Calculated properties

Formula  Symmetry  Case  Theory  Remark  Result  observed
amorphous silicon aluminum calcium oxynitride (Si0.69Al0.17Ca0.14O1.183N0.394)  -  -  r2SCAN+rVV10  a learned potential made the glass  glass-limit thermal conductivity at 300 K from Cahill's formula 1.2 W/m·K; high-temperature limit of the Cahill-Pohl minimum thermal conductivity 1.5 W/m·K; compressional wave velocity 7.12 km/s; vT 4.08 km/s  -
BaTi2(P2O7)2  C2/c  -  r2SCAN+U  -  elastic modulus c46 10.3 GPa  -
MnRh4In3  P4/mmm  -  r2SCAN  -  bulk modulus K 173 GPa  -
M-type YTaO4  -  -  r2SCAN  -  shear modulus μ 78 GPa; Young's modulus E 202 GPa  YTaO4 (P2/c): Young's modulus = 182 GPa (film, nanoindentation)
Ca2ZnSbN  P4/mmm, #123  CB electrons  r2SCAN + SOC  The undoped crystal's own electrons and holes change the coefficient by 10 μV/K or more up to 10²⁰ per cm³ at 300 K, up to 10²⁰ at 600 K and up to 10²¹ at 900 K, and the second set's often at heavier doping and lower temperature too. Those values, of which some even have their sign reversed, hang on the overlap, and on giving electrons and holes the same relaxation time. r2SCAN can close a real gap. HSE06 gives these bands no gap  Seebeck coefficient S at T = 300 K and doping concentration 1e+18 cm⁻³ 15 μV K⁻¹; Seebeck coefficient S at T = 300 K and doping concentration 1e+19 cm⁻³ 15 μV K⁻¹; Seebeck coefficient S at T = 300 K and doping concentration 1e+20 cm⁻³ 14 μV K⁻¹; Seebeck coefficient S at T = 300 K and doping concentration 1e+21 cm⁻³ -24 μV K⁻¹  -
PbSbSe2F  P4/nmm  -  HSE06  -  computed electronic band gap of a single layer 0.40 eV  -
Rb2CuMgCl5  Cmc21, #36  -  HSE06  -  computed electronic band gap 3.88 eV  -
ordered BeSe0.4Te0.6  I-4m2, #119  at 6 GPa  sX-LDA  -  computed electronic band gap 2.01 eV  -
TaVRhIr  I-4m2, #119  -  r2SCAN  -  TN 196 K; T_MFA 313 K; Weiss temperature θW -408 K; magnon bandwidth W 134 meV; spin-wave velocity along the fastest direction 73 km/s  -
Y3ScO6  R3, #146  +1.6% uniaxial strain along [0001], other dimensions held  HSE06  doubtful  directionally averaged hole effective mass (harmonic mean) 2.393 m0  -
RbCoC4O4  C2/c, #15  -  r2SCAN  -  electron mass parallel to the b-axis 6.0 m0; electron effective mass at 4° from the c axis 14 m0  -
MgSiAsP  I212121, #24  As on the P site, in the growth that favours it most  r2SCAN with HSE06 band edges  -  formation energy for EF in the middle of the band gap 0.00 eV  -
Fm-3m SrO (100) covered by Pca21 HfO2 (100)  -  -  r2SCAN+rVV10  -  ideal work of separation 1.53 J/m2; shortest nearest-neighbor distance across the interface 2.13 Å; interface dipole Δ 2.96 eV  -
ErPdAl  P-62m  -  r2SCAN  -  V/N 19.3 Å³/atom  -
TiSn3O8  Immm, #71  -  r2SCAN  -  thermal expansion contribution to the band gap temperature coefficient at 300 K -0.05 meV/K; implicit (lattice dilation) part of the zero-point bandgap correction -30 meV; ΔEg(300 K) from thermal expansion (incl. zero-point) -36 meV  -
Na4CoO3  Cc, #9  -  r2SCAN+U  -  elastic modulus c11 75.2 GPa; elastic modulus c12 42.2 GPa; elastic modulus c13 35.3 GPa; elastic modulus c22 96.6 GPa; elastic modulus c23 33.6 GPa; elastic modulus c33 76.1 GPa  -